PW91 gives body-centered cubic Mo (-1.6% equibiaxial strain in (001)) a density of states within about 0.2 eV of the Fermi level of 0.647 states/eV per atom, a mean Fermi velocity of 7.855 10⁵ m/s, a Drude plasma energy (mean over directions) of 8.805 eV, a Drude plasma energy (in the basal plane) of 8.815 eV, a Drude plasma energy (along c) of 8.784 eV and a resistivity times mean free path, ρλ (mean over directions) of 5.818 10⁻¹⁶ Ω m². When Mo (Im-3m) is measured, the product of resistivity and mean free path is 7.7 10⁻¹⁶ Ω m² (film, 295 K, by Fuchs' model, Fuchs-Sondheimer fit of resistivity against thickness). When unstrained Mo (Im-3m) is measured, the plasma energy is 7.46 eV (Drude fit by eye to infrared optical constants) and the plasma energy is 7.46 eV (by Drude fit to optical constants). GGA-PBE predicts that BP (No. 194) has a density of states within about 0.2 eV of the Fermi level of 0.268 states/eV per atom and a mean Fermi velocity of 10.50 10⁵ m/s. r²SCAN predicts that ScAs (No. 225) (in the ScP lattice) has a density of states within about 0.2 eV of the Fermi level of 0.111 states/eV per atom, a Drude plasma energy (mean over directions) of 3.098 eV and a resistivity times mean free path, ρλ (mean over directions) of 40.98 10⁻¹⁶ Ω m². vdW-DF-cx predicts that CuIr (No. 187) has a density of states within about 0.2 eV of the Fermi level of 1.158 states/eV per atom, a shear modulus (Hill average) of 91.21 GPa, a Young's modulus (Hill average) of 244.2 GPa, an elastic constant C11 of 456.0 GPa, an elastic constant C12 of 208.1 GPa and an elastic constant C13 of 143.2 GPa. GGA-PBE gives γ-TiCu (at a pressure of 4.5 GPa) a density of states within about 0.2 eV of the Fermi level of 0.581 states/eV per atom and a mean Fermi velocity of 3.917 10⁵ m/s. RPBE gives TaMoCN (No. 156) a density of states within about 0.2 eV of the Fermi level of 0.263 states/eV per atom and a mean Fermi velocity of 3.696 10⁵ m/s. vdW-DF-cx predicts that TaMoW$_{2}$ (No. 123) has a density of states within about 0.2 eV of the Fermi level of 0.381 states/eV per atom. revTPSS predicts that Os (No. 194) has a density of states within about 0.2 eV of the Fermi level of 0.580 states/eV per atom and a mean Fermi velocity of 8.071 10⁵ m/s.